formula & symmetry & system & method & result & measured \\
\hline
Al2BP3 & P3m1 & - & PET-OMAD-S (machine-learned potential) & softest optical mode frequency at q = 0 (negative if unstable) 89.51 cm-1; directionally averaged linear coefficient of thermal expansion (CTE) at 300 K 3.089 ppm/°C; in-plane (⊥ c) coefficient of linear thermal expansion at 300 K 3.342 ppm/°C; c-axis coefficient of thermal expansion (CTE) at 300 K 2.585 ppm/°C; thermodynamic Grüneisen parameter γ$_{th}$ at 300 K 0.478; C$_{p}$ at 300 K 117.12 J/(mol K) & - \\
V$_{11}$Rb$_{6}$O$_{28}$ & No. 1 & - & a learned potential, harmonic, on a structure that the potential relaxed and DFT didn't & upper edge divided by lower edge of the lowest-frequency gap in the phonon spectrum computed with a machine-learning force field (1 without a gap) 1.02; zero-point energy from a machine-learned potential 67.9 meV per atom; S$_{vib}$ (298 K, MLIP) 1022 J/(mol K) & - \\
CsCl-type rhodium aluminide (RhAl) & - & - & r2SCAN, harmonic & upper edge divided by lower edge of the lowest-frequency gap in the r2SCAN phonon spectrum (set to 1 without a gap) 1.16; r2SCAN zero-point vibrational energy 44.4 meV per atom; lattice vibrational entropy (r2SCAN, T = 298 K) 49.4 J/(mol K) & - \\
AgNiPt2O6 & Immm & - & PET-OMat, harmonic, at constant volume, on a structure that the potential relaxed and DFT didn't & MLIP harmonic C$_{V}$(298 K) 191 J/(mol K) & - \\
vanadium metal (V) & No. 229 & - & PBEsol & directionally averaged linear coefficient of thermal expansion (CTE) at 300 K 8.120 ppm/°C; thermodynamic Grüneisen parameter γ$_{th}$ at 300 K 1.538; C$_{p}$ at 300 K 24.59 J/(mol K); standard entropy at 298.15 K 30.02 J/(mol K) & linear thermal expansion coefficient 8.3 10⁻⁶/K (bcc, 296 to 373 K), Grüneisen parameter 1.3 (295 K, from tabulated expansion), heat capacity 25.4 J/(mol K) (bcc, 273 to 373 K), standard entropy 28.9 J/(mol K) (298.15 K, evaluated compilation) \\
Tl$_{2}$ZrB$_{2}$O$_{6}$ & No. 166 & temperature: 300 & self-consistent phonons (a learned potential corrected by r2SCAN+rVV10, on DFT's structure as the potential relaxed it when warm) & SCPH vibrational entropy S$_{vib}$ at 300 K (r2SCAN-corrected potential) 260 J/(mol K); temperature above which the structure is dynamically stable by SCPH with a machine-learning potential corrected to r2SCAN 0.0 K; σ^A (300 K, SCPH, r2SCAN-corrected MLIP, no zero-point motion) 0.26 & - \\
RhNb & No. 123 & - & PBEsol & standard entropy at 298.15 K 69.22 J/(mol K) & - \\
HgKAs & No. 194 & - & PET-OMAD-S (machine-learned potential) & softest optical mode frequency at q = 0 (negative if unstable) 30.99 cm-1; directionally averaged linear coefficient of thermal expansion (CTE) at 300 K 30.70 ppm/°C; thermodynamic Grüneisen parameter γ$_{th}$ at 300 K 1.500; C$_{p}$ at 300 K 76.14 J/(mol K); standard entropy at 298.15 K 145.02 J/(mol K) & - \\
AuIn2 & Fm-3m & - & PBE & directionally averaged linear coefficient of thermal expansion (CTE) at 300 K 22.66 ppm/°C; thermodynamic Grüneisen parameter γ$_{th}$ at 300 K 2.163; C$_{p}$ at 300 K 77.73 J/(mol K); standard entropy at 298.15 K 149.22 J/(mol K) & - \\
strontium sulphate (SrSO$_{4}$) & No. 180 & - & PBEsol, quasi-harmonic to first order, at constant pressure & heat capacity at constant pressure at 300 K by PBEsol 102.6 J/(mol K) & SrSO4 (Pnma): heat capacity 101.7 J/(mol K) (298 K) \\
delafossite copper indium oxide (CuInO2) & - & - & PBEsol & softest optical mode frequency at q = 0 (negative if unstable) 123.5 cm-1; directionally averaged linear coefficient of thermal expansion (CTE) at 300 K 4.169 ppm/°C; in-plane (⊥ c) coefficient of linear thermal expansion at 300 K 4.988 ppm/°C; c-axis coefficient of thermal expansion (CTE) at 300 K 2.532 ppm/°C; thermodynamic Grüneisen parameter γ$_{th}$ at 300 K 0.645; C$_{p}$ at 300 K 80.88 J/(mol K) & - \\
Ir$_{3}$Ru & No. 221 & - & PBEsol & directionally averaged linear coefficient of thermal expansion (CTE) at 300 K 6.224 ppm/°C; thermodynamic Grüneisen parameter γ$_{th}$ at 300 K 2.445; C$_{p}$ at 300 K 98.76 J/(mol K); standard entropy at 298.15 K 133.88 J/(mol K) & - \\
mercury titanate (HgTiO$_{3}$) & No. 12 & - & r2SCAN+D4, harmonic & upper edge divided by lower edge of the lowest-frequency gap in the r2SCAN phonon spectrum (set to 1 without a gap) 1; r2SCAN zero-point vibrational energy 62.6 meV per atom; lattice vibrational entropy (r2SCAN, T = 298 K) 113.5 J/(mol K) & - \\
Rh$_{3}$LiNa$_{2}$O$_{6}$ & No. 12 & - & PBEsol & mean clamped-ion dielectric constant 6.937; directionally averaged linear coefficient of thermal expansion (CTE) at 300 K 15.22 ppm/°C; thermodynamic Grüneisen parameter γ$_{th}$ at 300 K 1.793; C$_{p}$ at 300 K 239.4 J/(mol K); standard entropy at 298.15 K 216.1 J/(mol K); zero-frequency electronic refractive index (directional average) 2.634 & - \\
2H-NbLiS$_{2}$ & No. 194 & - & PET-OMAD-S (machine-learned potential) & softest optical mode frequency at q = 0 (negative if unstable) 57.64 cm-1; directionally averaged linear coefficient of thermal expansion (CTE) at 300 K 12.99 ppm/°C; in-plane (⊥ c) coefficient of linear thermal expansion at 300 K 7.385 ppm/°C; c-axis coefficient of thermal expansion (CTE) at 300 K 24.20 ppm/°C; thermodynamic Grüneisen parameter γ$_{th}$ at 300 K 1.313; C$_{p}$ at 300 K 87.32 J/(mol K) & - \\
Al$_{2}$CuRu & No. 123 & - & PBEsol & softest optical mode frequency at q = 0 (negative if unstable) 145.0 cm-1; directionally averaged linear coefficient of thermal expansion (CTE) at 300 K 10.40 ppm/°C; thermodynamic Grüneisen parameter γ$_{th}$ at 300 K 1.863; C$_{p}$ at 300 K 91.56 J/(mol K); standard entropy at 298.15 K 104.96 J/(mol K) & - \\
AlLaSi & No. 109 & - & PBEsol, quasi-harmonic to first order, at constant pressure & heat capacity at constant pressure at 300 K by PBEsol 69.0 J/(mol K) & - \\
rutile germanium(IV) oxide (GeO2) & - & under an applied pressure of 8 GPa & PET-OMAD-S (machine-learned potential) & standard entropy at 298.15 K 41.52 J/(mol K) & GeO2 (tetragonal, P42/mnm) at ambient pressure: standard entropy 9.5 cal/(mol K) (298 K) \\
TeSeO4 & P21 & - & a learned potential, harmonic, at constant volume, on a structure that the potential relaxed and DFT didn't & MLIP harmonic C$_{V}$(298 K) 115.2 J/(mol K) & - \\
sederholmite (nickel monoselenide) (NiSe) & - & - & PBEsol & softest optical mode frequency at q = 0 (negative if unstable) 102.4 cm-1; directionally averaged linear coefficient of thermal expansion (CTE) at 300 K 14.23 ppm/°C; in-plane (⊥ c) coefficient of linear thermal expansion at 300 K 12.93 ppm/°C; c-axis coefficient of thermal expansion (CTE) at 300 K 16.84 ppm/°C; thermodynamic Grüneisen parameter γ$_{th}$ at 300 K 2.151; C$_{p}$ at 300 K 49.98 J/(mol K) & NiSe (phase not stated): heat capacity 53.4 J/(mol K) (298 K) \\
Rb4K6Tl5Cl15 & C2/m & - & a learned potential, harmonic, at constant volume, on a structure that the potential relaxed and DFT didn't & MLIP harmonic C$_{V}$(298 K) 732 J/(mol K) & - \\
zincblende indium monoantimonide (InSb) & No. 216 & - & PBEsol & directionally averaged linear coefficient of thermal expansion (CTE) at 300 K 5.296 ppm/°C; thermodynamic Grüneisen parameter γ$_{th}$ at 300 K 0.585; C$_{p}$ at 300 K 48.50 J/(mol K); standard entropy at 298.15 K 88.82 J/(mol K) & linear thermal expansion coefficient 5 10⁻⁶/K (cubic, single crystal, 300 K), Grüneisen parameter 0.56 (high-temperature value, thermal expansion), heat capacity 49.5 J/(mol K) (298.15 K), standard entropy 87.7 J/(mol K) (298 K) \\
In$_{6}$MgCa & No. 225 & - & PBEsol, harmonic, at constant volume & PBEsol harmonic phonon heat capacity C$_{V}$ at 298 K 195.2 J/(mol K) & - \\
OsMnGdH$_{6}$ & No. 216 & element: H & a learned potential, harmonic, at constant volume, on a structure that the potential relaxed and DFT didn't & MLIP harmonic C$_{V}$(298 K) 110.7 J/(mol K) & - \\
Fe$_{7}$O$_{10}$ & No. 2 & - & PET-OMat, harmonic, on a structure that the potential relaxed and DFT didn't & upper edge divided by lower edge of the lowest-frequency gap in the phonon spectrum computed with a machine-learning force field (1 without a gap) 1; zero-point energy from a machine-learned potential 62.8 meV per atom; S$_{vib}$ (298 K, MLIP) 314 J/(mol K) & - \\
barium thiocyanate (Ba(SCN)$_{2}$) & No. 15 & - & a learned potential, harmonic, at constant volume, on a structure that the potential relaxed and DFT didn't & MLIP harmonic C$_{V}$(298 K) 131.6 J/(mol K) & - \\
C49 hafnium disilicide (HfSi2) & No. 63 & - & PBEsol & softest optical mode frequency at q = 0 (negative if unstable) 114.8 cm-1; directionally averaged linear coefficient of thermal expansion (CTE) at 300 K 8.274 ppm/°C; thermodynamic Grüneisen parameter γ$_{th}$ at 300 K 1.492; C$_{p}$ at 300 K 67.02 J/(mol K); standard entropy at 298.15 K 75.60 J/(mol K) & linear thermal expansion coefficient 8.6 10⁻⁶/K (298 K), heat capacity 66.53 J/(mol K) (298.15 K) \\
SnAu$_{2}$Y$_{2}$ & No. 136 & - & PBEsol, quasi-harmonic to first order, at constant pressure, with the electrons' part, if any & heat capacity at constant pressure at 300 K by PBEsol 127.0 J/(mol K) & - \\
BaMg2P2 & P-3m1 & element: Ba & a learned potential, harmonic, on a structure that the potential relaxed and DFT didn't & upper edge divided by lower edge of the lowest-frequency gap in the phonon spectrum computed with a machine-learning force field (1 without a gap) 1; zero-point energy from a machine-learned potential 39.0 meV per atom; S$_{vib}$ (298 K, MLIP) 143.0 J/(mol K); average vibrational frequency of Ba from a machine-learning potential 92 cm-1; single-axis rms vibrational amplitude of barium at 298 K with a machine learning interatomic potential 0.090 Å & - \\
α-elemental tin (Sn) & - & under an applied pressure of 2 GPa & PET-OMAD-S (machine-learned potential) & directionally averaged linear coefficient of thermal expansion (CTE) at 300 K 7.033 ppm/°C; thermodynamic Grüneisen parameter γ$_{th}$ at 300 K 0.821; C$_{p}$ at 300 K 24.18 J/(mol K); standard entropy at 298.15 K 44.20 J/(mol K) & Sn (Fd-3m) at ambient pressure: linear thermal expansion coefficient 4.7 10⁻⁶/K (295 K, X-ray powder diffraction), heat capacity 25.8 J/(mol K) (298.15 K, evaluated compilation); Sn (I41/amd) at ambient pressure: Grüneisen parameter 2.03 (at normal volume (V/V0 = 1)); Sn (grey, Fd-3m) at ambient pressure: standard entropy 44.1 J/(mol K) (298 K) \\
TlNi$_{3}$As & No. 187 & - & a learned potential, quasi-harmonic to first order, at constant pressure, on a structure that the potential relaxed and DFT didn't & molar heat capacity C$_{p}$ at 300 K using a machine-learning force field 122.5 J/(mol K) & - \\
Sr$_{4}$N$_{2}$HBr & No. 166 & - & self-consistent phonons (a learned potential corrected by r2SCAN, on DFT's structure as the potential relaxed it when warm) & temperature above which the structure is dynamically stable by SCPH with a machine-learning potential corrected to r2SCAN 0.0 K; lowest cell-doubling ω$_{static}$ (SCPH, 300 K, r2SCAN-corrected MLP) 25 cm-1; static SCPH frequency of the lowest zone-center optical mode at 300 K using an r2SCAN-corrected MLIP 41 cm-1; minimum static SCPH frequency in the supercell at 300 K with a machine-learned potential corrected to r2SCAN 25 cm-1; SCPH vibrational entropy S$_{vib}$ at 300 K (r2SCAN-corrected potential) 240.8 J/(mol K); SCPH lattice vibrational free energy at 300 K (r2SCAN-corrected machine-learned force field) -4.8 meV per atom & - \\